tetragonal At3Ga2 in I41/amd, no. 141 (under biaxial strain of -0.75% in the (110) plane) was studied in PET-MAD-S 1.6 (machine-learned potential), where its atomic volume equals 37.5 Å^3/atom.
Within HSE06, ZrGe2 in P21/m is found to have an atomic volume of 18.0 Å^3/atom. Experimentally, ZrGe2 (Cmcm) has a volume of 17.78 Å³/atom (diffraction).
hexagonal CaLa2Ni6 in P6/mmm, no. 191 was studied in r2SCAN, where its atomic volume equals 18.6 Å^3/atom.
Within r2SCAN, monoclinic Li2Sc2Se6U in C2/m, no. 12 is found to have an atomic volume of 23.8 Å^3/atom.
Within r2SCAN+rVV10, monoclinic Ag2CuRbTe2 in C2/m, no. 12 is found to have an atomic volume of 26.9 Å^3/atom.
Y3Ni8Pd in R3m was studied in r2SCAN, where its atomic volume equals 14.3 Å^3/atom.
Within r2SCAN+rVV10, monoclinic Br8Ga2Hg in C2/m, no. 12 is found to have an atomic volume of 31.7 Å^3/atom.
Within MACE-MPA-0 (machine-learned potential), Hf2NiP in P21/m is found to have an atomic volume of 16.1 Å^3/atom.
Within PBEsol, monoclinic MnRbSe2 in C2/c, no. 15 is found to have an atomic volume of 28.7 Å^3/atom.
In2Ga2P3As in Fmm2 was studied in HSE06, where its atomic volume equals 23.6 Å^3/atom.
Within PBEsol, CaNiO2 in P4/mmm is found to have an atomic volume of 11.1 Å^3/atom.
Within r2SCAN, B2 MnZn in Pm-3m is found to have an atomic volume of 14.1 Å^3/atom. In the lab, MnZn (Pm-3m) shows a volume of 14.47 Å³/atom (diffraction).
orthorhombic Fe4NiPt in Cmmm, no. 65 (under biaxial strain of -1.6% in the (001) plane) was studied in PBEsol, where its atomic volume equals 11.8 Å^3/atom.
orthorhombic AgAuC2Zr4 in Amm2, no. 38 was studied in r2SCAN, where its atomic volume equals 16.7 Å^3/atom.
Within r2SCAN+D3(BJ), trigonal Ga2In2STe3 in P3m1, no. 156 (under biaxial strain of +3% in the (0001) plane) is found to have an atomic volume of 31.9 Å^3/atom.
monoclinic Ga2STe2 in Cc, no. 9 was studied in r2SCAN+rVV10, where its atomic volume equals 28.5 Å^3/atom.